Computed values

Mo4Se4TeS3 (space group Cm), +3% uniaxial strain along [100], other dimensions held by GFN1-xTB (tight binding) -> computed Eg^dir 1.128 eV
S2W, freestanding sheet, 2L, θ = 180°, S atop S by r2SCAN+rVV10 -> interlayer binding energy Eb of the two sheets 0.225 J/m2
PdTe2 (space group P-3m1) by PBEsol -> volume per atom 23.9 A^3/atom [measured: volume = 23.90 Å³/atom (113 K, diffraction)]
zinc-blende CdTe (space group F-43m) by the Wannier-Mott model (on r2SCAN's masses and permittivity) -> exciton Bohr radius (Wannier-Mott model) 63.3 Å, Wannier-Mott exciton binding energy 0.015 eV
GeRu2Y5 (space group I4/mcm), wavelength: 633, thickness: 10 by PBEsol, for the best-conducting or the mean polarisation (remark: above a zero of ε1 at 0.64 eV that is too damped to count) -> lowest plasmon resonance energy (max-conductivity or avg. polarization) 12.53 eV
S2SeSn4Te (space group Pm), biaxial ε∥ = -1.2%, (001) plane by rVV10 -> cell length a 4.643 Å, lattice constant b 4.174 Å, unit-cell parameter c 11.80 Å, volumetric mass density 5.413 g cm⁻³, mean nearest-neighbor separation 2.748 Å, smallest first-neighbour distance of sulfur 2.686 Å
PdSe2Te3 (space group Cm), spin polarisation off by r2SCAN+rVV10 -> volume per atom 25.7 A^3/atom
CoY (space group P6_3/mmc) by r²SCAN -> highest magnetic moment on any atom 1.62 μ_B, magnetisation μ0M 0.00 T, magnitude of the spin polarization at the Fermi level 0.0 %, FM stabilisation energy against the most favourable competing order -23 meV per magnetic atom [measured: CoY (amorphous): saturation moment per atom = 0.3 μB (film, 4.2 K)]